First-principles data

Formula  Symmetry  System  Functional  Remark  Result  lab value
interstitial F at the SiO2/Si(001) interface, graded model  -  1.69×10¹⁴ atoms/cm²  r2SCAN  another sort of site lies lower; a nearly equal site gives another shift; an idealized interface; this method failed its lab check  E(impurity at interface) − E(impurity in bulk Si) -1.46 eV; upward shift of the SiO2 band edges relative to silicon caused by the dopant 0.13 eV  -
rhombohedral strontium titanate (SrTiO3)  R-3  -  PET-OMAD-S+D3(BJ) (machine-learned potential)  -  average volume per atom 12.6 Å³/atom  SrTiO3 (Pm-3m): volume 11.91 Å³/atom (diffraction)
C12H4F4Cl2O2  P-1  -  LDA  doubtful: it includes the strain energy of another functional's geometry  E_form -0.44 eV per atom  -
tetragonal HfCoRu2B  P4/mmm  -  r2SCAN  -  d ln M/d ln V 2.64; bulk modulus 231 GPa  -
tetragonal Ni9CuSn2  P4/mmm  -  r2SCAN  -  D(EF) with spin-orbit interaction 0.85 per eV per atom  -
rhombohedral Li16Ta2ON8  R-3  p-type carriers  HSE06 + spin-orbit coupling  -  300 K Seebeck coefficient when doped to 1e+18 carriers per cubic centimeter 761 μV/K; 300 K Seebeck coefficient when doped to 1e+19 carriers per cubic centimeter 563 μV/K; 300 K Seebeck coefficient when doped to 1e+20 carriers per cubic centimeter 365 μV/K; 300 K Seebeck coefficient when doped to 1e+21 carriers per cubic centimeter 171 μV/K  -
(NH4)2NaFeF6  Fm-3m  -  HSE06  -  maximum absolute local magnetic moment on Fe (atomic-sphere integration) 4.10 μ_B  -
monoclinic As4Te4  P21/c  (11-1) face  r2SCAN+rVV10  -  E_surf 0.22 J/m²  -